Zr6CI12 (R-3), element: C
functional: a learned potential, harmonic, at constant volume, on a structure that the potential relaxed and DFT didn't
harmonic heat capacity at 298 K by a learned potential: 446 J/(mol K)

Cu2SrGeS4 (C2)
functional: r2SCAN
heat capacity at constant volume (50 K): 64.8 J/(mol K)
heat capacity at constant volume (100 K): 117.6 J/(mol K)
heat capacity at constant volume (200 K): 165.6 J/(mol K)
heat capacity at constant volume (298 K): 182.4 J/(mol K)
heat capacity at constant volume (600 K): 195.2 J/(mol K)
heat capacity at constant volume (1000 K): 197.6 J/(mol K)

TaP (P-6m2)
functional: a learned potential, harmonic, at constant volume, without any electrons' part, on a structure that the potential relaxed and DFT didn't
harmonic heat capacity at 298 K by a learned potential: 43.0 J/(mol K)

RhIrPdPt (R3m)
functional: r2SCAN
energy above the ground-state hull: 60 meV/atom
cohesive energy of the solid: 5.56 eV atom⁻¹
electronic density of states at the Fermi level N(EF): 1.29 per eV per atom
unrenormalised electronic heat capacity coefficient: 12.16 mJ/(mol K²)
D_calc: 17.04 g/cm³
SOC-corrected formation energy: 0.011 eV atom⁻¹

CrIr2Zn2 (I4/mmm)
functional: r2SCAN
energy above the ground-state hull: 46 meV/atom
cohesive energy of the solid: 4.37 eV atom⁻¹
electronic density of states at the Fermi level N(EF): 0.31 per eV per atom
unrenormalised electronic heat capacity coefficient: 3.60 mJ/(mol K²)
D_calc: 13.91 g/cm³
SOC-corrected formation energy: -0.225 eV atom⁻¹

Sn6GaBa2 (Fm-3m)
functional: r2SCAN
energy above the ground-state hull: 125 meV/atom
cohesive energy of the solid: 3.29 eV atom⁻¹
electronic density of states at the Fermi level N(EF): 0.40 per eV per atom
unrenormalised electronic heat capacity coefficient: 8.46 mJ/(mol K²)
D_calc: 6.24 g/cm³
SOC-corrected formation energy: -0.353 eV atom⁻¹

CH3O3PSn (P21/c)
functional: r2SCAN+rVV10
phonon entropy Sph(50 K): 19.8 J/(mol K)
phonon entropy Sph(100 K): 50.4 J/(mol K)
phonon entropy Sph(200 K): 103.5 J/(mol K)
phonon entropy Sph(298 K): 145.8 J/(mol K)
phonon entropy Sph(600 K): 245.7 J/(mol K)
phonon entropy Sph(1000 K): 336.6 J/(mol K)

Ru4Ti3Si (R-3m)
functional: r2SCAN
energy above the ground-state hull: 13 meV/atom
cohesive energy of the solid: 6.38 eV atom⁻¹
electronic density of states at the Fermi level N(EF): 0.05 per eV per atom
unrenormalised electronic heat capacity coefficient: 0.96 mJ/(mol K²)
D_calc: 8.63 g/cm³

SrAl4O7 (C2/c)
functional: r2SCAN
mean atomic volume Vat (T = 300 K): 13.20 Å^3/atom
density ρ at T = 300 K: 3.22 g/cm³
bulk modulus K0 in the static approximation: 113 GPa
volumetric elastic modulus at 0 K: 111 GPa
volumetric elastic modulus at 300 K: 110 GPa
Cp(300 K): 202 J/(mol K)
observed: volume = 13.03 Å³/atom (diffraction); SrAl4O7 (β, orthorhombic, Cmme): density = 4.84 g/cm³ (single crystal, X-ray density, phase prepared at high pressure)

NiMn3 (Pm-3m)
functional: PBEsol
remark: doubtful
lowest zone-center optical phonon frequency (negative if imaginary): 60.29 cm-1
mean linear expansion coefficient α at 300 K: 9.673 ppm/K
Grüneisen parameter at 300 K: 2.253
Cp (300 K): 96.44 J/(mol K)
absolute entropy at 298.15 K: 108.12 J/(mol K)

SrTaRh2 (P4/mmm)
functional: r2SCAN
energy above the ground-state hull: 97 meV/atom
cohesive energy of the solid: 5.54 eV atom⁻¹
electronic density of states at the Fermi level N(EF): 0.82 per eV per atom
unrenormalised electronic heat capacity coefficient: 7.68 mJ/(mol K²)
D_calc: 10.1 g/cm³
SOC-corrected formation energy: -0.388 eV atom⁻¹

V4NbTa (F-43m)
functional: PBEsol+DMFT
electronic specific heat coefficient: 37.638 mJ/(mol K²)

face-centered cubic Pd
functional: r2SCAN
mean atomic volume Vat (T = 300 K): 15.15 Å^3/atom
density ρ at T = 300 K: 11.66 g/cm³
bulk modulus K0 in the static approximation: 181 GPa
volumetric elastic modulus at 0 K: 178 GPa
volumetric elastic modulus at 300 K: 171 GPa
Cp(300 K): 25.6 J/(mol K)
observed: volume = 14.71 Å³/atom (diffraction), density = 12.02 g/cm³ (at STP), bulk modulus = 181 GPa (fcc, 298 K), heat capacity = 26.3 J/(mol K) (fcc, 293 K)

CdMg2I6 (P42/mnm), temperature: 300
functional: PET-OMAD, anharmonic (SCPH), at 300 K, on a structure that the potential relaxed and DFT didn't
SCPH atomic volume at 300 K using a machine learning interatomic potential: 35.76 Å^3/atom
vibrational entropy at 300 K from SCPH with a machine-learning potential: 450.9 J/(mol K)

Cu5CoSc6 (Immm)
functional: r2SCAN
energy above the ground-state hull: 11 meV/atom
cohesive energy of the solid: 4.30 eV atom⁻¹
electronic density of states at the Fermi level N(EF): 0.64 per eV per atom
unrenormalised electronic heat capacity coefficient: 18.1 mJ/(mol K²)
D_calc: 5.34 g/cm³

Ga3Zn4Sr2Ge (P-4m2)
functional: r2SCAN
energy above the ground-state hull: 50 meV/atom
cohesive energy of the solid: 2.58 eV atom⁻¹
electronic density of states at the Fermi level N(EF): 0.36 per eV per atom
unrenormalised electronic heat capacity coefficient: 8.4 mJ/(mol K²)
D_calc: 5.90 g/cm³